The Be_B defect in LaSiBO₅ stillwellite (P3₁) (in the growth that favours it most) was studied in r²SCAN with HSE06 band edges, where its formation energy for E_F in the middle of the band gap equals -1.00 eV.
CuBaPS₄ (I4̄) was studied in r²SCAN+rVV10, where its incompressibility equals 37 GPa.
Within HSE, YLa₃O₆ (Cm) is found to have a theoretical energy gap of 4.89 eV.
Within r²SCAN+rVV10, PtAsS₄ (C2/m) is found to have a wavelength at the reflectance minimum of 650 nm and a dip reflectance of 30 %.
In experiments on La2O3 (Ia-3), the volume is 18.62 Å³/atom (diffraction). hexagonal La₂O₃ was studied in LDA+U, where its V/N equals 15.5 A^3/atom.
Within r²SCAN, ErLi₂SbS₄ (P2/m) is found to have an electron mass parallel to the b-axis of 0.22 m_e, an electron m* (∥ c) of 0.46 m_e and an electron effective mass perpendicular to the bc plane of 13 m_e.
Within r²SCAN, Al₃ScLa₂ (R3̄m) is found to have a shear modulus of elasticity of 45.8 GPa, a Young's modulus (Y) of 110 GPa, a Poisson's ratio of 0.20, a ρ of 4.58 g/cm3, a bulk modulus −V(∂P/∂V) of 59.7 GPa and a universal elastic anisotropy index of 0.14.
BaNiRuP2 (I-4m2) was studied in r²SCAN, where its shear modulus of elasticity equals 44.7 GPa, its Young's modulus (Y) equals 114 GPa, its Poisson's ratio equals 0.28, its ρ equals 6.26 g/cm3, its bulk modulus −V(∂P/∂V) equals 86.1 GPa and its universal elastic anisotropy index equals 0.23.
Within r²SCAN+rVV10, MgY₃La₄Te₈ (R3̄m) is found to have a product of resistivity and electron mean free path along the least favourable axis of 21.5 ×10⁻¹⁶ Ω m².
V₃Bi₃Sr₂O₁₄ (P1̄) was studied in r²SCAN, where its theoretical energy gap equals 3.28 eV.
Sn₃Ca₄GeN₈ (R3̄m) was studied in r²SCAN + spin-orbit coupling, where its valence-band spin splitting equals 0.00 meV, its linear-in-k valence-band spin-splitting parameter equals 0.00 eV Å, its spin splitting Δ_CB equals 0.00 meV and its spin-splitting parameter α of the conduction band equals 0.00 eV Å.
The V_In defect in double perovskite TaInSr₂O₆ was studied in r²SCAN with HSE06 band edges, where its trap level E_t − E_v (2-/3-) equals 1.46 eV and its trap depth E_c − E_t (2-/3-) equals 4.38 eV.
Within r²SCAN, Na₂Ca₂SeTeF₂ (P4mm) is found to have a ρ of 3.674 g/cm3, a mean nearest-neighbour distance of 2.631 Å, a lattice parameter a of 4.182 Å, a length of lattice vector c of 9.579 Å and a ⟨d_NN⟩ (Na site, 8-fold coordination) of 2.940 Å.
A thin film exposing the (001) face of InAu₃ (about 10 Å thick, with Sb for the outermost In) was studied in GGA-PBEsol (remark: doubtful), where its DOS near E_F (about ±0.2 eV) equals 0.329 states/eV per atom.
WFePb₂O₆ (Fm3̄m) was studied in r²SCAN, where its lowest zone-centre optic mode frequency (negative when imaginary) equals -115.4 cm-1.
Ba₃Ge₄Se (P6₃mc) was studied in r²SCAN, where its V/N equals 33.0 A^3/atom.
NiCo₂W (P4/mmm) (+1.2% uniaxial strain along [001]) was studied in BEEF-vdW, where its V/N equals 11.9 A^3/atom.
Ga2PAs (P21/m) was studied in r²SCAN, where its V/N equals 21.7 A^3/atom.
Co5Pt2Ni (R3m) was studied in PET-OMat-S (machine-learned potential), where its lowest zone-centre optic mode frequency (negative when imaginary) equals 40.86 cm-1.
Hg3O(AsO4) (P21/c) was studied in r²SCAN, where its shortest As–O bond length equals 1.68 Å and its shortest Hg–O bond length equals 2.05 Å.
Within GGA-PBEsol, CrRbI₃ (C2/m) is found to have a highest spin moment of any atom of 3.719 μ_B.
The (100) surface of half-Heusler BiPdY was studied in r²SCAN+rVV10, where its surface formation energy equals 1.23 J m⁻².
FeIr6Ga (P4/mmm) was studied in r²SCAN, where its occupation n_4p per Ga atom equals 2.3 and its occupied Ga 4p band center relative to the Fermi level equals -4.89 eV.
Within r²SCAN, a Ta/AlAs (001) Schottky junction is found to have a specific interface energy γ_i of 0.92 J m⁻².